| compound | space group | system | experimental value | functional | remark | result |
|---|---|---|---|---|---|---|
| CuSSrTe2Y | Cmcm | - | - | HSE06 + spin-orbit coupling | - | undoped Seebeck coefficient with scattering by density of states (600 K) -273 μV/K; undoped Seebeck coefficient with scattering by density of states (900 K) -276 μV/K |
| MgRh3In2 | P-3m1 | (10-10) surface, 11.6 Å film | - | HSE03 | - | work function 4.23 eV |
| LiBeP | P4/nmm | Li vacancy, in the growth that favours it most | - | r2SCAN with HSE06 band edges | - | formation energy with Fermi level in mid gap 0.04 eV |
| monoclinic Sr$_{2}$ScMoO$_{6}$ | C2/m | - | - | r2SCAN+U shifted to the HSE06 gap | - | calculated onset above band gap 1.53 eV; onset of direct absorption at 10 per μm 3.12 eV; direct absorption at 589 nm 0.64 per μm; efficiency of an ideal solar cell 0.5 μm thick by direct absorption 14.1 % |
| La3ZnAlS7 | #173 | at a temperature of 300 K | - | r²SCAN | - | median free path (heat carriers) 34 nm; median speed (heat carriers) 2.3 km/s; median lifetime (heat carriers) 12 ps |
| A-site-ordered spinel CuInCr$_{4}$S$_{8}$ | - | - | ordered moment = 2.54 μB (A-site ordered spinel (breathing pyrochlore), for Cr, 2 K, powder neutron diffraction) | r²SCAN | - | largest atomic moment 2.70 μB; magnetisation 0.00 T; lead of parallel spins over the best other order -3 meV per magnetic atom |
| ZnCd4In2S8 | I-4m2 | - | - | GGA-PBEsol | - | transverse speed of sound in a polycrystal 2.013 km/s; elastic Debye temperature 232.9 K |
| Sb$_{2}$TeSe$_{2}$(0001) on InAs(111)A | - | - | - | r2SCAN+rVV10 | - | work of separation 0.42 J/m²; shortest distance across 3.13 Å |
| triclinic CaV$_{4}$O$_{4}$(PO$_{4}$)$_{4}$ | P$\bar{1}$ | - | - | r2SCAN+U shifted to the HSE06 gap | - | calculated onset above band gap 0.16 eV; onset of direct absorption at 10 per μm 3.33 eV; direct absorption at 589 nm 0.00 per μm; efficiency of an ideal solar cell 0.5 μm thick by direct absorption 10.7 % |
| tetragonal ordered CdGe$_{0.5}$Si$_{0.5}$P$_{2}$ | I$\bar{4}$ | vacant Ge site (Va$_{\mathrm{Ge}}$) | - | r2SCAN with HSE06 band edges | - | transition level above valence band (+2/+1) 0.62 eV; transition level below conduction band (+2/+1) 1.47 eV; transition level above valence band (+1/0) 0.63 eV; transition level below conduction band (+1/0) 1.45 eV; transition level above valence band (0/-1) 1.61 eV; transition level below conduction band (0/-1) 0.48 eV |
| TaO$_{2}$(110) on Pd$_{3}$P$_{2}$S$_{8}$(0001) | - | - | - | r2SCAN+rVV10 | - | shortest distance across 2.34 Å; interface dipole -1.44 eV |
| tetragonal Ni$_{5}$Rh$_{4}$ | I4/mmm | - | - | r²SCAN | - | interband ε2 (0.5 eV) 133; interband ε2 (0.75 eV) 73; interband ε2 (1 eV) 55; interband ε2 (1.25 eV) 50; interband ε2 (1.5 eV) 38; interband ε2 (2 eV) 29 |
| monoclinic Y$_{2}$O$_{2}$(O$_{2}$) | C2/m | - | - | r2SCAN + spin-orbit coupling | - | r2SCAN gap with the coupling 4.37 eV |
| orthorhombic Ca$_{2}$In$_{3}$Sn | Pmm2 | - | - | r²SCAN | - | interband ε2 (3 eV) 12; interband ε2 (5 eV) 4.1 |
| BaPt3 | R-3m | - | - | r²SCAN | - | nearest neighbours (Pt–Pt) 2.65 Å; nearest neighbours (Ba–Pt) 2.97 Å |
| tetragonal Ag$_{3}$Mg$_{2}$F$_{7}$ | I4/mmm | - | - | r²SCAN | - | electronic permittivity 2.72; ionic permittivity 13.5; refractive index 1.65; birefringence 0.016; reflectance below the gap 0.060; electronic polarisability 13.2 Å³ per formula unit |
| rhombohedral LiPaNSe | R$\bar{3}$m | - | - | r²SCAN | - | quadrupole coupling size (N) 0.262 MHz; highest NQR line (N) 0.197 MHz; field gradient Vzz (Se) 4.38 ×10²¹ V/m²; field gradient's asymmetry (Se) 0.00 |
| trigonal BaCa$_{2}$MgSi$_{2}$O$_{8}$ | P$\bar{3}$ | - | - | r²SCAN | - | bulk over shear modulus 1.73; longitudinal sound speed 7.04 km/s; transverse sound speed 4.02 km/s; mean sound speed 4.47 km/s; Debye temperature 575 K; minimum lattice thermal conductivity 1.6 W/(m K) |
| monoclinic SrGeO$_{3}$ | P2$_{1}$/c | - | - | r²SCAN | - | mean Bader charge (Sr) 1.66 e; mean Bader charge (Ge) 2.38 e; mean Bader charge (O) -1.35 e |
| tetragonal MnIr$_{8}$ | I4/mmm | - | - | r²SCAN | - | shear modulus 211 GPa; Young's modulus 522 GPa |
| La3Ni2Si3 | Cmcm | - | - | r²SCAN | - | elastic constant (C44) 47.6 GPa; elastic constant (C55) 39.7 GPa; elastic constant (C66) 29.3 GPa |
| Ta(110) on TiGe$_{2}$(010) | - | - | - | r2SCAN+rVV10 | - | work of separation 3.69 J/m²; shortest distance across 2.55 Å; contact potential 0.20 eV |
| triclinic C$_{18}$H$_{32}$CuN$_{2}$O$_{16}$ | P$\bar{1}$ | - | - | r2SCAN+rVV10 | - | nearest neighbours (H–O) 0.97 Å; nearest neighbours (N–H) 1.06 Å; nearest neighbours (H–C) 1.09 Å; nearest neighbours (C–O) 1.25 Å; nearest neighbours (N–C) 1.35 Å; nearest neighbours (C–C) 1.39 Å |
| Y5GeSe5 | C2/m | - | - | r2SCAN+rVV10 | - | permittivity at 633 nm (ε1) 5.9; permittivity at 633 nm (ε2) 6.2 |
| orthorhombic ordered ZnS$_{0.25}$Se$_{0.5}$Te$_{0.25}$ | C222 | - | - | r²SCAN | - | calculated smallest direct gap 1.797 eV |
| K2S2O8 | P-1 | - | - | r²SCAN | - | elastic constant (C24) -2.4 GPa; elastic constant (C25) -2.1 GPa; elastic constant (C26) 8.4 GPa; elastic constant (C34) -1.7 GPa; elastic constant (C35) -4.6 GPa; elastic constant (C36) -4.4 GPa |
| ScPd5Ag2 | I4/mmm | - | - | v2-sregTM | doubtful | density of states within about 0.2 eV of the Fermi level 0.548 states/eV per atom |
| tetragonal ordered Mg$_{0.25}$Cd$_{0.5}$Zn$_{0.25}$Se | I$\bar{4}$ | Zn-on-Mg antisite defect (Zn$_{\mathrm{Mg}}$), in the growth that favours it most | - | r2SCAN+rVV10 with HSE06 band edges | - | formation energy with Fermi level in mid gap -0.01 eV |
| tetragonal Ti$_{5}$VFe$_{4}$ | P4/mmm | - | - | r²SCAN | - | density 6.42 g/cm³; energy above competing phases 12 meV/atom; cohesive energy 4.85 eV/atom; states at Fermi level 0.46 per eV per atom |
| Ti2FeRh | Fm-3m | - | - | r²SCAN | metallic, and in good metals electrons carry most of the heat | bulk over shear modulus 2.41; longitudinal sound speed 5.94 km/s; transverse sound speed 3.07 km/s; mean sound speed 3.44 km/s; Debye temperature 423 K; minimum lattice thermal conductivity 1.1 W/(m K) |
| AcGaHfO5 | C2/c | - | - | r²SCAN | - | electron density of states mass 0.40 m_e; effective density of conduction states at 300 K 6.3e+18 per cm³; distance to the next conduction band 0.97 eV; hole mass 2.9 m_e; hole density of states mass 7.3 m_e; effective density of valence states at 300 K 5e+20 per cm³ |
| tetragonal Ti$_{2}$NbBi | P4/mmm | - | - | r²SCAN | - | mean Bader basin volume (Ti) 13.2 Å³; mean Bader basin volume (Nb) 21.7 Å³; mean Bader basin volume (Bi) 27.7 Å³ |